[PBEsol+DMFT] orthorhombic ruthenium diboride (RuB2): coefficient of the T-linear term in the electronic heat capacity = 1.491 mJ/(mol K²); vs experiment: Sommerfeld coefficient = 1.65 mJ/(mol K²) (from 0.085 to 3 K, from the heat capacity, on a polycrystal)
[PBEsol+DMFT] BaTiP₂ (space group P4/nmm): coefficient of the T-linear term in the electronic heat capacity = 0.660 mJ/(mol K²)
[PBEsol+DMFT] Mn3V3Si2 (space group Pn-3m): coefficient of the T-linear term in the electronic heat capacity = 67.848 mJ/(mol K²)
[PBEsol+DMFT] NbWTi₂Si₄ (space group Pmm2): coefficient of the T-linear term in the electronic heat capacity = 11.696 mJ/(mol K²)
[PBEsol+DMFT] Nb2MoZn (space group P4/mmm): coefficient of the T-linear term in the electronic heat capacity = 4.796 mJ/(mol K²)
[PBEsol+DMFT] TiNi₂ (space group Fd3̄m), ε_[001] = -1.6%, uniaxial: coefficient of the T-linear term in the electronic heat capacity = 11.202 mJ/(mol K²)
[PBEsol+DMFT] HfFe₄Cu (space group F4̄3m): coefficient of the T-linear term in the electronic heat capacity = 141.00 mJ/(mol K²)
[PBEsol+DMFT] GdCoPb₅ (space group P4/mmm), +1% equibiaxial strain in (001): coefficient of the T-linear term in the electronic heat capacity = 18.620 mJ/(mol K²)
[PBEsol+DMFT] 1T-niobium ditelluride (NbTe2) (space group P3̄m1), ε_[11̄00] = -1.5%, uniaxial: coefficient of the T-linear term in the electronic heat capacity = 5.589 mJ/(mol K²); vs experiment: unstrained NbTe2 (C2/m): Sommerfeld coefficient = 3 mJ/(mol K²)
[PBEsol+DMFT] V₂CSb (space group P6₃/mmc), (0001) in-plane biaxial strain of +4.5%, no out-of-plane cell relaxation: coefficient of the T-linear term in the electronic heat capacity = 11.948 mJ/(mol K²)
[PBEsol+DMFT] Mg2WMo (space group P4mm): coefficient of the T-linear term in the electronic heat capacity = 8.084 mJ/(mol K²)
[PBEsol+DMFT] Ni3In2Se2 (space group R-3m), -1% biaxial strain in the (0001) plane: coefficient of the T-linear term in the electronic heat capacity = 10.500 mJ/(mol K²)
[PBEsol+DMFT] Ta₂AlCo₅ (space group C222), ε_[100] = -1.2%, uniaxial: coefficient of the T-linear term in the electronic heat capacity = 40.240 mJ/(mol K²)
[PBEsol+DMFT] Hf₂MnIr (space group Fm3̄m): coefficient of the T-linear term in the electronic heat capacity = 2.148 mJ/(mol K²)
[PBEsol+DMFT] WMoGe2Si2 (space group Amm2): coefficient of the T-linear term in the electronic heat capacity = 1.410 mJ/(mol K²)
[PBEsol+DMFT] WIrCoCu (space group F4̄3m), under an applied pressure of 4 GPa: coefficient of the T-linear term in the electronic heat capacity = 19.528 mJ/(mol K²)
[PBEsol+DMFT] Ni2H (space group P-3m1), (10-11) surface, 9.6 Å film: coefficient of the T-linear term in the electronic heat capacity = 31.29 mJ/(mol K²)
[PBEsol+DMFT] ordered Mo₀.₅W₀.₅Rh₃ (space group P6̄m2): coefficient of the T-linear term in the electronic heat capacity = 8.780 mJ/(mol K²)
[PBEsol+DMFT] Hf3TiBi2P2 (space group P3m1): coefficient of the T-linear term in the electronic heat capacity = 5.176 mJ/(mol K²)
[PBEsol+DMFT] HfMoN₂ (space group P6̄m2): coefficient of the T-linear term in the electronic heat capacity = 4.928 mJ/(mol K²)
[PBEsol+DMFT] TiAu₄ (space group I4/m): coefficient of the T-linear term in the electronic heat capacity = 8.210 mJ/(mol K²)
[PBEsol+DMFT] Ti2FeIr2PdAl2 (space group P-4m2): coefficient of the T-linear term in the electronic heat capacity = 20.016 mJ/(mol K²)
[PBEsol+DMFT] Zr₂V₃W (space group R3̄m): coefficient of the T-linear term in the electronic heat capacity = 29.838 mJ/(mol K²)
[PBEsol+DMFT] Co4PdPt (space group Cm): coefficient of the T-linear term in the electronic heat capacity = 131.58 mJ/(mol K²)
[PBEsol+DMFT] Zr₂Nb₂C₃ (space group C2/m): coefficient of the T-linear term in the electronic heat capacity = 5.621 mJ/(mol K²)
[PBEsol+DMFT] In₂CuCl₂Br₂ (space group I4/mmm): coefficient of the T-linear term in the electronic heat capacity = 11.389 mJ/(mol K²)
[PBEsol+DMFT] Sc4CoCu3 (space group P4/mmm): coefficient of the T-linear term in the electronic heat capacity = 18.568 mJ/(mol K²)
[PBEsol+DMFT] NbHf₅C₆ (space group P3̄m1): coefficient of the T-linear term in the electronic heat capacity = 7.24 mJ/(mol K²)
[PBEsol+DMFT] TiNbN₂ (space group I4₁/amd): coefficient of the T-linear term in the electronic heat capacity = 4.784 mJ/(mol K²)
[PBEsol+DMFT] Re₃FeCo₄ (space group I4/mmm): coefficient of the T-linear term in the electronic heat capacity = 45.104 mJ/(mol K²)
[PBEsol+DMFT] Co2Pt2NiAl5 (space group Amm2): coefficient of the T-linear term in the electronic heat capacity = 16.79 mJ/(mol K²)
[PBEsol+DMFT] TiAgZnIn (space group P4mm): coefficient of the T-linear term in the electronic heat capacity = 7.644 mJ/(mol K²)